Simulation summary

Compound; Space group; Case; Functional; Remark; Result; experiment
β-GaSe; P63/mmc; -; r²SCAN with independent particles and vdW-DF-cx's gap, where absorption reaches 1 per μm; -; photon energy at which absorption reaches 1 per μm 1.51 eV; -
Li₂AgAl; F4̄3m, #216; -; r²SCAN+rVV10; -; formation energy -0.21 eV/atom; -
rock-salt SrSe; Fm-3m; -; PBEsol; -; electron effective mass 0.37 m_e; -
K₃Bi₂; C2/c, #15; -; r²SCAN+rVV10; -; volume 40.4 Å³/atom; -
Li₃Mn₄As₄; P4̄2m, #111; -; r2SCAN; -; "largest atomic moment 4.11 μB; magnetisation 0.50 T; size of the spin polarisation at Fermi level 100 %; lead of parallel spins over the best other order -254.5 meV per magnetic atom"; -
D022-TiGa₃; I4/mmm, #139; on the lattice of TiAl3; LAK; -; "density of states within about 0.2 eV of the Fermi level 0.357 states/eV per atom; mean Fermi velocity 5.664 10⁵ m/s"; -
B2 cobalt aluminide; -; +1.5% biaxial strain in the (111) plane; PET-MAD-S 1.6 (machine-learned potential); -; "energy relative to the unstrained cell 6.192 meV/atom; mean in-plane stress, positive in tension 5.733 GPa"; -
CsCl-type cesium bromide; -; at 4 GPa; PBE0; -; computed smallest direct gap 6.345 eV; CsBr (Pm-3m) at ambient pressure: band gap 7.3 eV
Zr₂HfCN₂; I4/mmm, #139; -; r2SCAN; -; "density of states within about 0.2 eV of the Fermi level 0.244 states/eV per atom; shear modulus (Hill average) 183.3 GPa; Young's modulus (Hill average) 444.5 GPa; elastic constant C11 500.9 GPa; elastic constant C12 162.9 GPa; elastic constant C13 115.2 GPa"; -
BiOBr₂; I4/mmm, #139; -; r²SCAN+rVV10; -; magnetic moment 0.00 μB/atom; -
TiAl₂; P3̄m1, #164; -; PBE; -; "density of states within about 0.2 eV of the Fermi level 0.955 states/eV per atom; mean Fermi velocity 3.818 10⁵ m/s"; -
Au2Na; Fd-3m; -; PET-OMAD-S (machine-learned potential); -; "longitudinal speed of sound in a polycrystal 3.237 km/s; transverse speed of sound in a polycrystal 1.593 km/s; elastic Debye temperature 197.0 K"; -
NdTcB₂O₈; P1̄, #2; -; r²SCAN+rVV10; -; "density 3.93 g/cm³; energy above competing phases 19 meV/atom"; -
Ba₂PdAu; Pmn2₁, #31; -; r2SCAN; -; "density 7.45 g/cm³; energy above competing phases 12 meV/atom; cohesive energy 3.58 eV/atom; states at Fermi level 0.62 per eV per atom"; -
LiYb₂MgSn₂; P6̄m2, #187; -; r2SCAN; -; volume 24.6 Å³/atom; -
ZnGeF6; R-3; -; r²SCAN, with polar phonons by Feynman's polaron; -; mass of the electrons' large polaron 1.128 mₑ; -
Yb₂TlPb₂; Cmmm, #65; -; PBEsol, at 300 K with vibrations; -; volume at 300 K with vibrations by PBEsol 27.68 Å³ per atom; -
strontium stannate (SrSnO₃); Imma, #74; -; r2SCAN; -; volume 13.3 Å³/atom; SrSnO3 (Pnma): volume 13.07 Å³/atom (diffraction)
Sc₂BCl₂; P3̄m1, #164; -; r²SCAN+rVV10; -; "density 2.99 g/cm³; cohesive energy 5.04 eV/atom; states at Fermi level 0.303 per eV per atom"; -
TlSnF₃; R3m, #160; -; r2SCAN; -; magnetic moment 0.00 μB/atom; -
WC-type vanadium nitride; P6̄m2, #187; -; PBEsol; -; "elastic constant C13 144.6 GPa; elastic constant C33 955.0 GPa; elastic constant C44 298.9 GPa; Poisson's ratio (Hill average) 0.192; longitudinal speed of sound in a polycrystal 10.69 km/s; transverse speed of sound in a polycrystal 6.599 km/s"; VN (Fm-3m): Poisson's ratio 0.256 (film, VRH average of measured elastic constants)
Rb₂Be₂O₃; C2/c, #15; gap: G0W0; the Bethe-Salpeter equation (on r²SCAN's bands); -; "binding energy of the lowest singlet exciton by the Bethe-Salpeter equation 1.072 eV; height of the first bright exciton above the lowest singlet 315 meV; separation of the lowest singlet from the first that isn't dark 315 meV; total oscillator strength of the first bright exciton 0.40 per nm³; best-polarised oscillator strength of the first bright exciton 1.2 per nm³; height of the lowest singlet exciton above the lowest triplet 78.4 meV"; -
Na2O; Fm-3m; at 7.5 GPa; PBE; -; bulk modulus 76 GPa; Na2O (Fm-3m) at ambient pressure: bulk modulus 55.6 GPa (synchrotron powder X-ray diffraction in a diamond anvil cell)
Np₃Ni₂₀B₆; Fm3̄m, #225; -; r2SCAN; the magnetic order is undecided; magnetic moment 0.34 μB/atom; -